TiSi$_7$C$_8$ (space group P3m1) by evGW0 -> calculated band gap 3.27 eV
NaClO$_4$·H$_2$O (space group C2/c) by r²SCAN -> mean Bader basin volume (Na) 8.4 Å³, mean Bader basin volume (H) 2.2 Å³, mean Bader basin volume (Cl) 5.4 Å³, mean Bader basin volume (O) 17.9 Å³
Zn$_4$B$_6$O$_{13}$ (space group I$\bar{4}$3m), valence-band holes by r²SCAN + SOC -> Seebeck coefficient at 600 K (doping 1e+18 per cm³) 838 μV/K, Seebeck coefficient at 600 K (doping 1e+19 per cm³) 640 μV/K, Seebeck coefficient at 600 K (doping 1e+20 per cm³) 442 μV/K, Seebeck coefficient at 600 K (doping 1e+21 per cm³) 242 μV/K
BaZrGe$_2$O$_7$ (space group C2), evaluated at temperature T = 300 K by r²SCAN -> lattice thermal conductivity 3.9 W/(m K), isotopically pure lattice thermal conductivity 3.9 W/(m K), lattice thermal conductivity in 100 nm grains 2.9 W/(m K), lattice thermal diffusivity 1.8 mm²/s, isochoric heat capacity 2.16 MJ/(m³ K), heat capacity weighted anharmonic linewidth percent of frequency 2.0
ordered CuIn$_{0.5}$Al$_{0.5}$Se$_2$ (space group I$\bar{4}$2m), Cu vacancy defect, in the growth environment that most promotes this defect by r²SCAN with HSE06 band edges -> formation energy with Fermi level at valence band top (charge 0) 0.48 eV, formation energy with Fermi level at valence band top (charge -1) 0.56 eV
K$_2$Co$_3$F$_8$ (space group C2/m) by r²SCAN+U -> field gradient Vzz (K) -2.27 ×10²¹ V/m², field gradient's asymmetry (K) 0.52, quadrupole coupling size (K) 3.31 MHz, highest NQR line (K) 1.73 MHz
BaLaRu$_2$Ge$_2$ (space group P4mm) by r²SCAN -> elastic constant (C11) 142 GPa, elastic constant (C12) 52.8 GPa, elastic constant (C13) 20.9 GPa, elastic constant (C33) 29.6 GPa, elastic constant (C44) 15.4 GPa, elastic constant (C66) 69.6 GPa
BaAgScSe$_2$S (space group Cmcm) by r²SCAN -> electronic permittivity 7.22, refractive index 2.69, birefringence 0.222, reflectance below the gap 0.209, electronic polarisability 23.7 Å³ per formula unit, highest polar longitudinal frequency 304 cm-1
Sr$_2$CaAsN (space group P4/mmm) by r²SCAN + SOC -> r2SCAN gap with the coupling 0.56 eV
TaPt$_5$ (space group C2/m), +1.5% (001) biaxial strain by r²SCAN -> density of states within about 0.2 eV of the Fermi level 0.627 states/eV per atom, energy relative to the unstrained cell 7.244 meV/atom, mean in-plane stress, positive in tension 4.902 GPa
ordered Ba$_{0.5}$Ca$_{0.5}$CO$_3$ (space group P2$_1$/m), K replacing Ba, in the growth environment that most promotes this defect by r²SCAN with HSE06 band edges (remark: further charges may be stable) -> formation energy with Fermi level at valence band top (charge 0) 0.72 eV, formation energy with Fermi level at valence band top (charge -1) 2.19 eV
amorphous Zn66Al34 oxide by r²SCAN+rVV10 (remark: a learned potential made the glass) -> density 4.53 g/cm³
alpha-Si$_3$N$_4$, N vacancy defect, Wyckoff position 2a (0, 0, 0.29) by r²SCAN with HSE06 band edges -> emission width at 300 K (hole capture at charge -1) 0.66 eV
CaCoTeO6 (space group C2) by HSE -> calculated least direct gap 2.87 eV, calculated band gap with spin-orbit coupling 2.86 eV
(NH$_4$)$_2$FeF$_5$·H$_2$O (space group Pbcn) by r²SCAN+U+rVV10 -> largest spin moment within a sphere 4.06 μB, best other order less best altermagnet -2.5 meV per magnetic atom
NaCmTe2 (space group R-3m) by r²SCAN+rVV10 shifted to the HSE06 gap -> refractive index at long wavelengths 2.69, electronic permittivity 7.25, refractive index at 589 nm 3.19, birefringence at long wavelengths 0.218, birefringence at 589 nm 0.637, onset of direct absorption at 1 per μm 2.07 eV
In$_5$Al$_2$P$_4$As$_3$ (space group R3m), under biaxial strain of +2.4% in the (0001) plane, other dimensions fixed by r²SCAN -> lowest optical phonon at the zone centre (negative if imaginary) 31.12 cm⁻¹
NiAs-type IrSn (space group P6$_3$/mmc) by r²SCAN -> volume 19.4 Å³ per atom [measured: volume 19.05 Å³/atom (diffraction)]
Ti3MoCN (space group Imm2) by GGA-PBEsol -> lowest optical phonon at the zone centre (negative if imaginary) 191.5 cm⁻¹, electron-phonon coupling constant λ 0.332, electrons' mean free path at 300 K 4.863 nm
BaSBr (space group Immm) by DFT-LDA (remark: doubtful: it includes the strain energy of another functional's geometry) -> formation energy -2.02 eV per atom
Pt$_2$AuAl (space group P4/mmm) by r²SCAN -> states at the Fermi level 0.24 per eV per atom
CeEuF6 (space group Fm-3m) by r²SCAN -> net magnetic moment 0.88 μB per atom
Ca$_2$NiPd$_3$Sb$_4$ (space group P$\bar{4}$m2) by r²SCAN -> nearest neighbours (Pd–Sb) 2.60 Å, nearest neighbours (Ni–Sb) 2.62 Å, nearest neighbours (Ca–Ni) 3.37 Å
ordered Mg$_2$Ge$_{0.5}$Si$_{0.5}$ (space group P4/mmm), evaluated at temperature T = 300 K by r²SCAN -> median free path (heat carriers) 22 nm, median speed (heat carriers) 3.3 km/s, median lifetime (heat carriers) 6.4 ps
LaTi2Pt2 (space group I4/mmm) by r²SCAN -> nearest neighbours (Ti–Pt) 2.56 Å, nearest neighbours (La–Pt) 3.40 Å
Tl$_3$BS$_3$ (space group P2$_1$/m), Be replacing B by r²SCAN with HSE06 band edges (remark: further charges may be stable) -> transition level above valence band (+1/-1) 0.12 eV, transition level below conduction band (+1/-1) 1.64 eV
SnSbBS$_4$ (space group P2$_1$), valence-band holes by r²SCAN + SOC -> Seebeck coefficient at 300 K (doping 1e+18 per cm³) 601 μV/K, Seebeck coefficient at 300 K (doping 1e+19 per cm³) 403 μV/K, Seebeck coefficient at 300 K (doping 1e+20 per cm³) 208 μV/K, Seebeck coefficient at 300 K (doping 1e+21 per cm³) 47 μV/K
Cs2Ni3Te4 (space group Ibam) by r²SCAN+rVV10 -> formation energy -0.51 eV per atom
BaInAlTe$_4$ (space group P4/nbm) by SevenNet-l3i5 (machine-learned potential) -> volume 38.7 Å³ per atom
MgZn$_2$S$_3$ (space group Imm2), electron carriers by HSE06 + SOC -> Seebeck coefficient at 900 K (doping 1e+18 per cm³) -447 μV/K, Seebeck coefficient at 900 K (doping 1e+19 per cm³) -254 μV/K, Seebeck coefficient at 900 K (doping 1e+20 per cm³) -97 μV/K
Ba2SrSn2 (space group P4/mbm) by r²SCAN -> nearest neighbours (Sn–Sn) 2.93 Å, nearest neighbours (Sr–Sn) 3.59 Å, nearest neighbours (Ba–Sn) 3.69 Å
infinite-layer SrCuO$_2$ by r²SCAN -> net magnetic moment 0.00 μB per atom